First-principles data

compound	space group	system	method	remark	result	measured
Bi$_2$InLa	P4/mmm	-	r²SCAN+rVV10	-	11 component of the elastic stiffness tensor in Voigt notation 69.5 GPa; 12 component of the elastic stiffness tensor in Voigt notation 46.8 GPa; 13 component of the elastic stiffness tensor in Voigt notation 47.5 GPa; 33 component of the elastic stiffness tensor in Voigt notation 76.5 GPa; 44 component of the elastic stiffness tensor in Voigt notation 29.2 GPa; 66 component of the elastic stiffness tensor in Voigt notation 11.2 GPa	-
Ba$_2$P$_2$TeO$_9$	P$\bar{1}$	interstitial oxygen (O$_{\mathrm{i}}$)	HSE06	further charges may be stable	(0/2-) level relative to the valence band maximum 2.68 eV; (0/2-) level's depth below the conduction band minimum 2.48 eV	-
Rh$_5$Mg$_2$GeSi$_2$	P4/mbm	-	r2SCAN	-	formation enthalpy -0.74 eV/atom	-
Zn$_3$YN$_3$	P6$_3$/mmc	-	r2SCAN	-	compression modulus 156 GPa	-
SnCa$_6$O$_8$	Fm$\bar{3}$m	terbium-for-calcium substitution (TbCa)	HSE06	4f levels left out	(+/0) level relative to the valence band maximum 4.86 eV; donor ionization energy (+/0) 0.05 eV	-
Al$_4$Co$_5$Ti	P4/mmm	+3% strain along the [110] axis, no transverse cell relaxation	PBEsol	-	net magnetization 0.05 Bohr magnetons per atom	-
Bi$_2$Rh$_2$TaSc	Pmn2$_1$	-	r²SCAN + spin-orbit coupling	-	valence-band spin splitting Δ$_v$ 14 meV; VB spin-splitting coefficient α 0.42 eV Å; SOC-induced conduction-band spin splitting 110 meV; linear spin-splitting coefficient of the conduction band 0.67 eV Å	-
Nb$_3$MnSe$_8$	P$\bar{6}$m2	-	r²SCAN+rVV10	-	mean Bader effective charge Q$_B$ of Mn 1.05 e; mean Bader effective charge Q$_B$ of Nb 1.53 e; mean Bader effective charge Q$_B$ of Se -0.70 e	-
Ti5Al11	P4mm	neutral Ti vacancy (site 4 of 5), 32-atom cell, Ti-rich	r2SCAN	-	defect formation enthalpy ΔH$_f$ 2.01 eV	-
MnCaGe$_2$O$_7$	C2	-	r²SCAN+U	-	G-modulus 61.9 GPa; elastic modulus (E) 160 GPa; ν 0.29; ρ 4.51 g/cc; hydrostatic bulk modulus 119 GPa; universal anisotropy index (5G_V/G$_R$ + K$_V$/K$_R$ − 6) 0.94	-
RhFeTi$_2$	Fm$\bar{3}$m	-	r2SCAN	-	nearest-neighbour Ti–Fe distance 2.64 angstrom; nearest-neighbour Ti–Rh distance 2.64 angstrom	-
SnMn$_2$Sc$_6$	Immm	-	r2SCAN	-	d ln M/d ln V 1.17; hydrostatic bulk modulus 61.9 GPa	-
Al$_6$HfSc	P4/mmm	-	r2SCAN	-	11 component of the elastic stiffness tensor in Voigt notation 201 GPa; 12 component of the elastic stiffness tensor in Voigt notation 54.6 GPa; 13 component of the elastic stiffness tensor in Voigt notation 54.9 GPa; 33 component of the elastic stiffness tensor in Voigt notation 200 GPa; 44 component of the elastic stiffness tensor in Voigt notation 77.4 GPa; 66 component of the elastic stiffness tensor in Voigt notation 78.0 GPa	-
CuAl$_2$(110) [I4/mcm]/BN(0001) [P6$_3$/mmc] interface	-	-	r²SCAN+rVV10 with HSE06 band edges	this method failed a lab check: a barrier's change between two metals on one substrate	n-SBH 2.56 eV; p-SBH 2.95 eV	-
YNb0.5Ta0.5O4	C2/c	random alloy	HSE06	-	theoretical fundamental gap including spin–orbit effects 5.30 eV; theoretical smallest valence-to-conduction band separation at the same k-point 5.57 eV; theoretical bowing constant of the band gap 0.79 eV	-
Sn$_2$PuI$_6$	C2/m	-	r²SCAN+rVV10	-	Pu magnetic moment 5.55 μ_B	-
Ce4Si3	I-43d	-	the free ion's multiplets	-	300 K effective moment of the f-block ion in the free-ion limit 2.6 μ_B	-
GaZnRu$_2$Sc$_4$	R$\bar{3}$m	-	r2SCAN	-	formation enthalpy -0.58 eV/atom	-
barium zinc oxysulfide (BaZnOS)	P3m1	-	vdW-DF-C09	-	theoretical largest gap near E$_F$ 2.168 eV; theoretical E$_{gap}$ (HOMO-LUMO) 2.168 eV	BaZnOS (Cmcm): optical gap = 3.9 eV (give or take 0.3, at an unstated temperature, by diffuse-reflectance spectroscopy)
Hf4NbC4	I4/m	(110) surface, ending in Nb over HfC	r2SCAN	-	electron work function 2.82 eV	-
bilayer with PtSeS on top of In2Se3-tet	-	-	r²SCAN+rVV10 with HSE06 band edges	this method failed a lab check: barrier for holes	VBM of In$_2$Se$_3$-tet relative to PtSeS 1.17 eV	-
FeBON	P4/nmm	-	r2SCAN	-	zz component of the O electric-field-gradient tensor in its principal axis system -6.44 ×10²¹ V/m²; η$_Q$(O) 0.00; size of the O NMR quadrupolar coupling C$_Q$ 3.99 MHz; highest NQR transition frequency for O 1.20 MHz; zz component of the N electric-field-gradient tensor in its principal axis system -0.13 ×10²¹ V/m²; η$_Q$(N) 0.00	-
CdCN$_2$(11$\bar{2}$0) [R$\bar{3}$m] with a ZrS$_2$(0001) [P$\bar{3}$m1] overlayer	-	-	r²SCAN+rVV10	-	ideal work of separation (W$_{sep}$) 0.371 J m⁻²; d$_{min}$ (film–substrate) 2.76 angstrom; dipole-induced potential shift at the interface 0.545 eV	-
CrTa4NbC6	P2/m	-	r2SCAN	-	net magnetization 0.19 Bohr magnetons per atom	-